r²SCAN run on MgMnRh₂ in P4/mmm, no. 123 finished: density = 8.34 g/cm³, decomposition energy ΔE_d (compound minus competing phases) = -9 meV atom⁻¹, cohesive energy = 4.42 eV/atom, electronic DOS g(E_F) = 0.55 per eV per atom
r2SCAN+rVV10 run on LaI₂Br in P1̄, no. 2, without spin polarization finished: density = 5.37 g/cm³, cohesive energy = 4.08 eV/atom
r2SCAN+rVV10 run on LiBaHfO2N in Cmcm finished: density = 7.62 g/cm³, decomposition energy ΔE_d (compound minus competing phases) = 110 meV atom⁻¹, cohesive energy = 6.01 eV/atom
r²SCAN run on Cs₂SrBeI₆ in Cmc2₁, no. 36 finished: density = 3.76 g/cm³, decomposition energy ΔE_d (compound minus competing phases) = 39 meV atom⁻¹, cohesive energy = 2.94 eV/atom
PBEsol run on 3C-SiC, under biaxial strain of -2.4% in the (001) plane finished: density = 3.328 g/cm³, ⟨d_NN⟩ = 1.867 angstrom, minimum first-shell coordination distance d_min of C = 1.867 angstrom, largest C–ligand distance in the first coordination shell = 1.867 angstrom, lattice strain Δd/d_0 of the (001) planes = 1.644 %; vs experimental value: unstrained SiC (β, F-43m): density = 3.17 g/cm³ (whiskers)
r2SCAN+rVV10 run on Ba₂PtPo₆ in Fm3̄m, no. 225 finished: density = 9.18 g/cm³, decomposition energy ΔE_d (compound minus competing phases) = 160 meV atom⁻¹, cohesive energy = 3.57 eV/atom, electronic DOS g(E_F) = 0.68 per eV per atom
r²SCAN run on PbCuO₃ in Cc, no. 9 finished: density = 8.77 g/cm³, decomposition energy ΔE_d (compound minus competing phases) = 56 meV atom⁻¹, cohesive energy = 3.88 eV/atom, electronic DOS g(E_F) = 0.14 per eV per atom
r2SCAN+rVV10 run on rhombohedral GeTe finished: density = 6.12 g/cm³, cohesive energy = 3.33 eV/atom; vs experimental value: density = 6.2 g/cm³ (approximate), cohesive energy = 589 kJ/mol (heats of formation)
r2SCAN+rVV10 run on Tl₂Se in I422, no. 97 finished: density = 8.92 g/cm³, decomposition energy ΔE_d (compound minus competing phases) = 13 meV atom⁻¹, cohesive energy = 2.88 eV/atom, electronic DOS g(E_F) = 0.02 per eV per atom; vs experimental value: Tl2Se (phase not stated): density = 9.05 g/cm³ (298 K), cohesive energy = 2.37 eV per atom (heats of formation)
r2SCAN+rVV10 run on Gd₂CuO₄ in I4/mmm, no. 139 finished: density = 8.31 g/cm³, decomposition energy ΔE_d (compound minus competing phases) = -15 meV atom⁻¹, cohesive energy = 6.38 eV/atom
PBEsol run on Heusler YAu₂In finished: density = 12.18 g/cm³, ⟨d_NN⟩ = 2.980 angstrom, lattice parameter a = 6.882 angstrom, mean Au-site bond distance (CN = 8) = 2.980 angstrom; vs experimental value: a = 6.905 Å (diffraction)
PBE run on MnRu4Si3 in Im-3m finished: density = 8.89 g/cm³, decomposition energy ΔE_d (compound minus competing phases) = -8 meV atom⁻¹, cohesive energy = 6.13 eV/atom, electronic DOS g(E_F) = 0.20 per eV per atom
r2SCAN+U run on KMo₂O₅ in Cmmm, no. 65 finished: density = 5.21 g/cm³, electronic DOS g(E_F) = 0.13 per eV per atom
r²SCAN run on La₁₃Sm₃Mg₄Cu₄ in R3m, no. 160 finished: density = 5.83 g/cm³, electronic DOS g(E_F) = 0.99 per eV per atom
r²SCAN run on K₃TlV₂O₈ in P3̄m1, no. 164 finished: density = 4.10 g/cm³, decomposition energy ΔE_d (compound minus competing phases) = 11 meV atom⁻¹, cohesive energy = 4.82 eV/atom
rev-vdW-DF2 run on BiTeF in R3̄m, no. 166 finished: density = 7.41 g/cm³, decomposition energy ΔE_d (compound minus competing phases) = 64 meV atom⁻¹